First-principles data

## ScAlO3 perovskite in Pnma, no. 62, hole carriers
HSE06 with spin–orbit coupling results
thermopower at 600 K for a doping level of 1e+18 cm⁻³: 680 μV K⁻¹
thermopower at 600 K for a doping level of 1e+19 cm⁻³: 482 μV K⁻¹
thermopower at 600 K for a doping level of 1e+20 cm⁻³: 289 μV K⁻¹
thermopower at 600 K for a doping level of 1e+21 cm⁻³: 132 μV K⁻¹

## LaMgNiCd in Cmc21
DFT (r2SCAN) results
interband contribution to ε2 at 0.5 eV: 42
interband contribution to ε2 at 0.75 eV: 36
interband contribution to ε2 at 1 eV: 27
interband contribution to ε2 at 1.25 eV: 25
interband contribution to ε2 at 1.5 eV: 20
interband contribution to ε2 at 2 eV: 27

## NiIrGa2 in P4/mmm, no. 123
DFT (r2SCAN) results
modulus of rigidity: 61.4 GPa
E: 167 GPa
Poisson's ratio (μ): 0.36
crystal density: 12.5 g/cc
bulk modulus: 204 GPa
universal anisotropy index A^U: 2.0

## β-BaB4O7, electrons as charge carriers
HSE06 with spin–orbit coupling results
thermopower at room temperature for a doping level of 1e+18 cm⁻³: -614 μV K⁻¹
thermopower at room temperature for a doping level of 1e+19 cm⁻³: -416 μV K⁻¹
thermopower at room temperature for a doping level of 1e+20 cm⁻³: -225 μV K⁻¹
thermopower at room temperature for a doping level of 1e+21 cm⁻³: -71 μV K⁻¹

## BaGa2Sn2 in I4/mmm, no. 139
DFT (r2SCAN) results
average imaginary part of the interband relative permittivity (800–2500 nm): 23

## CdS(000-1) covered by Be
DFT (r2SCAN) results
γ_int: 0.734 J/m^2

## Ce2YN3 in Immm
DFT (r2SCAN) results
bare Drude plasma energy: 2.99 eV
lowest plasmon excitation energy: 12.76 eV
opaque-surface solar absorptance α_sol: 66 %
daylight transmittance of a 10 nm film: 48 %
hyperbolic bandwidth: 0.00 eV
average imaginary part of the interband relative permittivity (800–2500 nm): 7.7

## SrPt4Sn in F-43m, no. 216
DFT (r2SCAN) results
N(EF): 0.55 per eV per atom

## HfZrNi2Pd2In2 in P-4m2, no. 115
DFT (r2SCAN) results
elastic modulus c11: 229 GPa
elastic modulus c12: 99.9 GPa
elastic modulus c13: 138 GPa
elastic modulus c33: 187 GPa
elastic modulus c44: 65.2 GPa
elastic modulus c66: 27.3 GPa

## MnAsO4 in P2_1/c, no. 14
DFT (r2SCAN) results
remark: without scattering by spins
r2SCAN phonon thermal conductivity in the a direction at room temperature from Boltzmann transport theory: 4.23 W/mK
b-axis lattice thermal conductivity at room temperature from the Boltzmann transport equation with r2SCAN: 4.00 W/mK
r2SCAN BTE lattice thermal conductivity along c at room temperature: 4.51 W/mK
lattice contribution to the thermal conductivity at room temperature (directional average, single isotope per element, r2SCAN + BTE): 3.81 W/mK
highest principal lattice thermal conductivity (LTC) at room temperature from an r2SCAN phonon BTE calculation: 4.95 W/mK

## K2AuPO4 in P2_1/m, no. 11
DFT (r2SCAN) results
average frequency weighted by the K partial VDOS: 124 cm⁻¹
average frequency weighted by the Au partial VDOS: 97 cm⁻¹
average frequency weighted by the P partial VDOS: 622 cm⁻¹
average frequency weighted by the O partial VDOS: 484 cm⁻¹

## TiMo7 in P4/mmm, -2% biaxial strain in the (001) plane
EAM (force field) results
remark: without LO-TO splitting
highest optical phonon frequency at Γ: 311 cm⁻¹

## PdTeSe in P2_1/m, no. 11
DFT (r2SCAN) results
L* value: 87
CIE a*: -1
colour coordinate b*: 1
C* value in CIELAB color space: 1

## 1T-PdSe2, P = 10 GPa
r²SCAN-L results
atomic volume: 18 A^3/atom
experiment: PdSe2 (Pbca) at ambient pressure: volume = 21.20 Å³/atom (diffraction)

## NbCo5 in Cmmm, no. 65
DFT (r2SCAN) results
mean Bader basin volume V_Bader of Nb: 12.5 Å³
mean Bader basin volume V_Bader of Co: 11.5 Å³

## GaVO4 in I4_1/amd, no. 141, P = 6 GPa
DFT (r2SCAN) results
frequency of the lowest Γ-point optical mode (negative values denote imaginary frequencies): -110.4 cm⁻¹
average high-frequency dielectric constant: 4.695
zero-frequency electronic refractive index (directional average): 2.167